an estimate of Ce³⁺'s light (PBEsol ΔSCF and a learned potential's force constants, scaled to measurement) gives Ac1 F6 Y1 (P-6) a predicted energy of the 5d–4f luminescence of Ce³⁺ of 4.87 eV.

an estimate of Ce³⁺'s light (PBEsol ΔSCF and a learned potential's force constants, scaled to measurement) predicts that Ca3 N8 P2 Si2 (P-4) has a predicted energy of the 5d–4f luminescence of Ce³⁺ of 2.56 eV.